First-principles data

rhombohedral Hg₃PbTe₅Zn in R3m, #160 was studied in PBE0, where its calculated minimum direct energy gap equals 1.352 eV.
trigonal ordered Mg₀.₂₅Hg₀.₁₂₅Zn₀.₆₂₅Se in P3m1, #156 (under uniaxial strain of -1.5% in the [112̄0] direction) was studied in HSE, where its calculated minimum direct energy gap equals 1.467 eV, its strain energy equals 1.142 meV per atom and its σ_uniaxial (tensile > 0) equals -0.990 GPa.
In experiments on InS (orthorhombic, Pnnm), the smallest direct gap is 2.58 eV (single crystal, 10 K, optical absorption). Within N12-SX, rhombohedral InS in R3̄m, #166 is found to have a calculated minimum direct energy gap of 1.765 eV.
Within optB88-vdW, triclinic CH₈N₄O₄Te in P1̄, #2 (+2% (100) biaxial strain) is found to have a calculated minimum direct energy gap of 2.867 eV.